{"compound": "tetragonal PdPtCuAu", "space_group": "P4mm, tetragonal", "method": "r²SCAN", "volume-specific absorption cross-section σ_abs/V of a small sphere in H₂O (400–700 nm) [μm²/μm³]": 18, "volume-specific absorption cross-section σ_abs/V of a small sphere in H₂O (700–1350 nm) [μm²/μm³]": 3.8}
{"compound": "orthorhombic Ba₂Rh₂Ir₃B₄", "space_group": "Fmmm, orthorhombic", "method": "r²SCAN", "modulus of rigidity (G) [GPa]": 90.5, "Young's modulus [GPa]": 232, "transverse contraction ratio": 0.28, "ρ [g/cm3]": 11, "bulk modulus [GPa]": 172, "elastic anisotropy (universal index)": 0.24}
{"compound": "cubic Cs₂PbNiCl₆", "space_group": "Fm3̄m, cubic", "method": "r2SCAN+U+rVV10", "Ni–Cl nearest-neighbor distance [Å]": 2.42, "Pb–Cl nearest-neighbor distance [Å]": 2.82, "Cs–Cl nearest-neighbor distance [Å]": 3.71}
{"compound": "type-B NiSi₂ contact on Si(111), NiSi₂(111)∥Si(111), with S dopant atoms on interfacial Si sites", "system": "areal density 1.95 × 10¹⁴ cm⁻²", "method": "HSE06", "remark": "a lone dopant may differ; an idealized interface; the same calculation in r2SCAN failed its lab check", "E(Si site, interior of Si) − E(main interface site) [eV]": 0.80, "ΔE (substituting for Si in Si atomic layer 3, relative to the main interface site) [eV]": 0.86, "impurity energy on the Si sublattice in the first atomic plane of NiSi₂, referenced to the principal interfacial site [eV]": 0.00, "relative energy (Si site in bulk-like NiSi₂ vs. main interface site) [eV]": 1.23}
{"compound": "orthorhombic RbGe₂Cl₅", "space_group": "Cmcm, orthorhombic", "method": "r2SCAN+rVV10", "E above hull [meV/atom]": 53, "cohesive energy Ec [eV per atom]": 3.23, "ρ [g/cm3]": 3.09}
{"compound": "MnHfO3", "space_group": "R-3", "method": "vdW-DF2", "remark": "doubtful", "effective mass of electrons [m_0]": 3.28}
{"compound": "cubic Y₂O₃", "space_group": "Ia3̄, cubic", "system": "complex formed by Ge incorporated on the Y sublattice and an Y vacancy", "method": "HSE06", "remark": "Ge_Y–v_Y(+2) can rearrange into a lower defect; the host may rearrange around Ge_Y–v_Y(+2); a lower state of Ge_Y–v_Y(+2) may be missing; the host may rearrange around v_Y(+2); a lower state of v_Y(+2) may be missing", "binding energy of the complex (energy cost of separating the pair) for Fermi level at the host's own trapped hole's level [eV]": 0.40}
{"compound": "rhombohedral RbTmO₂", "space_group": "R3̄m, rhombohedral", "system": "Tm antisite on the Rb site", "method": "r2SCAN with HSE06 band edges", "remark": "further charges may be stable", "zero-phonon transition energy for hole capture by the q = +1 defect [eV]": 4.24, "structural relaxation energy after a defect of charge +1 captures a hole [eV]": 1.31, "average phonon energy for hole capture in charge state +1 [meV]": 37, "lower bound on the HR factor for hole capture at charge +1": 35.2, "classical activation energy for non-radiative capture of a hole by the defect with charge +1 [eV]": 1.64, "emission maximum assuming radiative hole capture by a center of charge +1 [eV]": 2.93}
{"compound": "cubic Y₄MnGa₁₂", "space_group": "Im3̄m, cubic", "method": "r²SCAN", "μ_0M_s [T]": 0.090, "degree of spin polarisation at the Fermi energy [%]": -12}
{"compound": "Cd2PbO4", "space_group": "C2/m", "measured": "Cd2PbO4 (amorphous): optical gap 1.8 eV", "method": "WC", "computed band gap [eV]": 0.30}
{"compound": "cubic In₅Se₈", "space_group": "F4̄3m, cubic", "system": "(311) slab", "method": "r²SCAN", "surface energy σ [J m-2]": 0.16}
{"compound": "tetragonal LaRh₅SbP₂", "space_group": "P4/mmm, tetragonal", "method": "r²SCAN", "resistivity × MFP, worst axis [×10⁻¹⁶ Ω m²]": 29.2}
{"compound": "tetragonal In₄GeS₃", "space_group": "I4/mmm, tetragonal", "system": "electrons as charge carriers", "method": "r2SCAN+SOC", "remark": "The undoped crystal's own electrons and holes change the coefficient by 10 μV/K or more up to 10²¹ per cm³ at 300 K, up to 10²¹ at 600 K and up to 10²¹ at 900 K, and the second set's often at heavier doping and lower temperature too. Those values hang on the overlap, and on giving electrons and holes the same relaxation time. r2SCAN can close a real gap. HSE06 gives these bands no gap", "highest power factor normalised by the relaxation time at room temperature [×10¹⁰ W/(m K² s)]": 0.33, "highest power factor normalised by the relaxation time at 600 K [×10¹⁰ W/(m K² s)]": 1.3, "highest power factor normalised by the relaxation time at 900 K [×10¹⁰ W/(m K² s)]": 2.9}
{"compound": "orthorhombic LiIn(CN₂)₂", "space_group": "Pbcn, orthorhombic", "method": "r²SCAN", "r.m.s. amplitude of vibration of lithium parallel to the a axis at 298 K [Å]": 0.156, "RMS atomic displacement (Li, b axis, 298 K) [Å]": 0.152, "root mean square atomic displacement (Li, ∥ c, 298 K) [Å]": 0.173, "r.m.s. amplitude of vibration of indium parallel to the a axis at 298 K [Å]": 0.076, "RMS atomic displacement (In, b axis, 298 K) [Å]": 0.095, "root mean square atomic displacement (In, ∥ c, 298 K) [Å]": 0.087}
{"compound": "monoclinic MgCd₂HgTe₄", "space_group": "Pm, monoclinic", "method": "r²SCAN", "a [Å]": 7.974, "length of lattice vector b [Å]": 4.647, "cell length c [Å]": 7.987}
{"compound": "tetragonal CoRhAl₂", "space_group": "P4/mmm, tetragonal", "method": "r²SCAN", "principal component of the electric field gradient at the aluminum site [×10²¹ V/m²]": -0.04}
{"compound": "monoclinic Sc₂AgAl₂", "space_group": "C2/m, monoclinic", "method": "r²SCAN", "CIELAB lightness L*": 76, "CIELAB a* (+ red, − green)": 2, "yellowness (b*)": 8, "C*ab": 8}
{"compound": "monoclinic HfZr₂Se₂Te₄", "space_group": "Cm, monoclinic", "system": "nanosheet, layer count 2", "method": "GAM", "vacuum work function [eV]": 4.67}
{"compound": "SrCu2Sb2O4Se2", "space_group": "I4/mmm", "method": "r2SCAN+rVV10", "R(450 nm) [%]": 19, "R(550 nm) [%]": 14, "R(633 nm) [%]": 6, "R(650 nm) [%]": 6}
{"compound": "Zn2VN3", "space_group": "Cmc21", "system": "electrons", "method": "HSE06+SOC", "Seebeck coefficient (1e+18 cm⁻³ doping, 300 K) [μV/K]": -465, "Seebeck coefficient (1e+19 cm⁻³ doping, 300 K) [μV/K]": -271, "Seebeck coefficient (1e+20 cm⁻³ doping, 300 K) [μV/K]": -105, "Seebeck coefficient (1e+21 cm⁻³ doping, 300 K) [μV/K]": -29}
{"compound": "tetragonal Y₂Hf₂O₅Se₂", "space_group": "I4/mmm, tetragonal", "method": "r²SCAN", "Y 4d orbital occupancy per atom": 1.4, "mean energy of the filled yttrium 4d states measured from the valence band edge [eV]": -3.22, "Hf 5d orbital occupancy per atom": 1.7, "mean energy of the filled hafnium 5d states measured from the valence band edge [eV]": -5.21, "O 2p orbital occupancy per atom": 4.9, "mean energy of the filled oxygen 2p states measured from the valence band edge [eV]": -4.40}
{"compound": "rhombohedral BaTa₂O₃(PO₄)₂", "space_group": "R3̄c, rhombohedral", "system": "temperature: 300, mass of: Ta, mass: 92.9", "method": "Boltzmann equation in r2SCAN, with Ta's mass set to 92.9", "orientation-averaged phonon thermal conductivity at room temperature from the Boltzmann transport equation using r²SCAN and a modified mass for one element [W/m·K]": 1.77, "lattice thermal conductivity along the most conductive direction at room temperature (BTE, r2SCAN, atomic mass of one element changed) [W/m·K]": 2.00, "minimum over directions of the lattice thermal conductivity κl at room temperature from r2SCAN Boltzmann transport with mass substitution on one element [W/m·K]": 1.31, "lattice thermal conductivity anisotropy κ_max/κ_min at room temperature with one element's mass changed (BTE, r2SCAN)": 1.53, "direction-averaged κL at room temperature without isotope scattering (r2SCAN phonon BTE, modified atomic mass for one element) [W/m·K]": 1.78, "mean relative phonon linewidth at room temperature (BTE, r2SCAN, one element's mass changed) [%]": 3.01}
{"compound": "tetragonal BaMn₂P₂", "space_group": "I4/mmm, tetragonal", "measured": "volume 21.29 Å³/atom (diffraction)", "method": "r2SCAN, at 300 K with vibrations", "V/N [Å³ per atom]": 21.6}
{"compound": "monoclinic Ba₄Sn₂Bi₅", "space_group": "P2/m, monoclinic", "method": "r2SCAN+rVV10", "elastic tensor component C44 [GPa]": 21.1, "elastic tensor component C55 [GPa]": 12.1, "elastic tensor component C66 [GPa]": 20.1, "elastic tensor component C15 [GPa]": -3.7, "elastic tensor component C25 [GPa]": 3.7, "elastic tensor component C35 [GPa]": -2.9}